zirconium nitride Zr3N2 [No. 166], under an applied pressure of 4.5 GPa by vdW-DF-cx => theoretical band-gap energy 0.00 eV
pyrite-type PbO2 [No. 205], (001) plane strained biaxially by -0.5% by WC => energy relative to the unstrained structure 0.405 meV per atom, mean in-plane stress σ_∥ (positive = tensile) -0.982 GPa
Tb-Mg compound Tb2Mg [No. 139] by r2SCAN => absorptive part ε_2 of the interband dielectric function averaged from 800 to 2500 nm 35
Pd-Ni compound Pd3Ni4 [No. 44], spin polarisation off by r2SCAN (remark: doubtful: it includes the strain energy of another functional's geometry) => energy with respect to the ferromagnetically initialized state 164.0 meV per Ni atom
CsRb2PtO4 [Immm] by r2SCAN => ΔE_f -1.21 eV per atom
Y-Ni-Ag compound Y3Ni8Ag [No. 160] by r2SCAN => volume magnetization μ_0M 0.065 T, spin polarization at E_F -37 %
lanthanum manganese gallium sulfide La3MnGaS7 [No. 173] by r2SCAN => u_rms,∥c(La, 298 K) 0.103 Å, square root of the mean-square displacement (MSD) of La along an axis normal to c at 298 K 0.089 Å, u_rms,∥c(Mn, 298 K) 0.098 Å, square root of the mean-square displacement (MSD) of Mn along an axis normal to c at 298 K 0.104 Å, u_rms,∥c(Ga, 298 K) 0.082 Å, square root of the mean-square displacement (MSD) of Ga along an axis normal to c at 298 K 0.098 Å
InGaZnO4 [P2/m], Mg on Zn's site next to N on O's site, an ordered alloy by HSE06 (remark: Mg_Zn–N_O(+5) has rearranged away from the named sites; Mg_Zn–N_O(+5) may not be converged; N_O(+5) may not be converged) => binding energy of the complex (positive if bound) for Fermi energy at the valence band edge -0.55 eV
Ca2ScPd4Ge3 [P-4m2], neutral N interstitial, 30-atom cell by PBEsol => DOS near E_F (about ±0.4 eV) 0.542 states/eV per atom
Nb6Mn6Ge4BAs [No. 189], double counting: fixed, bands: r2scan, kelvin: 600 by r²SCAN+DMFT at 600 K with a fixed double counting => magnetic-ion contribution to the states at the poorer edge of the DMFT gap (0 if there is no gap or a wide band sets it) 0.00 %
cesium silver technetium bromide CsAg2TcBr8 [No. 2] by r²SCAN+rVV10 => magnetization M 0.00 μ_B/atom
rhombohedral AlF3, H at an interstitial site, Δμ at the growth limit of lowest defect ΔH_f by r²SCAN with HSE06 band edges => defect formation energy E^f for a mid-gap Fermi level 2.07 eV
Y-Hg compound YHg2 [No. 191] by r2SCAN => occupation n_4d per Y atom 2.5, mean energy of the filled yttrium 4d states measured from the Fermi level -2.20 eV, occupation n_5d per Hg atom 9.9, mean energy of the filled mercury 5d states measured from the Fermi level -7.86 eV
BN [No. 216] by HSE06 => theoretical direct band gap 10.65 eV, ρ 3.54 g/cm3, signed distance to the hull of all other phases (positive above) 41 meV per atom; vs observed: density 3.49 g/cm³ (cubic (c-BN)); BN (hexagonal (h-BN), P63/mmc): smallest direct gap 6.45 eV (film, doped, 300 K, photocurrent excitation spectroscopy)
Sc2IrSi2 [C2/m] by r2SCAN => theoretical band-gap energy 0.00 eV
Ba-Cd compound BaCd, (110)-oriented slab, thickness of about 9 Å, with substitution of the outermost Ba by Sr by HSE06 => DOS near E_F (about ±0.2 eV) 0.622 states/eV per atom
CaBi2Ta2O9 [C2/m] by r2SCAN => Ca-site V_zz 0.27 ×10²¹ V/m², asymmetry parameter η of the Ca EFG tensor 0.22, size of the Ca NMR quadrupolar coupling C_Q 0.269 MHz, highest-frequency Ca NQR line 0.057 MHz, Bi-site V_zz -51.2 ×10²¹ V/m², asymmetry parameter η of the Bi EFG tensor 0.08
calcium yttrium vanadium oxide CaYV2O6 [No. 7] by r²SCAN+U => stiffness coefficient c44 111 GPa, stiffness coefficient c55 102 GPa, stiffness coefficient c66 105 GPa, stiffness coefficient c15 -8.6 GPa, stiffness coefficient c25 2.7 GPa, stiffness coefficient c35 -4.3 GPa
LiNiMnO4 [Imma] by r²SCAN+U => hole mass parallel to the c-axis 1.4 m0, hole effective mass along the b axis 2.2 m0, hole effective mass along the a axis 3.0 m0
C30H26N4S4 [No. 2] by r²SCAN+rVV10 shifted to the HSE06 gap => refractive index n at 19° from [010] (λ = 589 nm) 1.80, refractive index for 589 nm light polarised at an angle of 36° to the a-axis 2.02, 589 nm refractive index for polarization 33° off the c-axis 2.06
GaAs–In0.3125Ga0.6875As heterointerface, (001) orientation, at the in-plane lattice constant of In0.3125Ga0.6875As by HSE06 + SOC => conduction band offset ΔE_c (positive if lower in the first layer) -0.236 eV, valence band offset ΔE_v (positive if lower in the second layer) 0.0753 eV, theoretical E_g(first layer) 0.954 eV, theoretical E_g(second layer) 0.793 eV
ScMgZn6 [Amm2] by r2SCAN => cell volume per atom 16.0 Å³/atom
C4H12Br4Se2Te [No. 14] by r²SCAN+rVV10 => shear modulus μ 4.0 GPa, modulus of elasticity 10.7 GPa, Poisson's coefficient ν 0.33, ρ 3.12 g/cm3, K 9.6 GPa, universal elastic anisotropy index 4.3
MoMnP [P-62m] by r2SCAN => mean atomic spin moment of manganese including its induced spin density 2.96 μ_B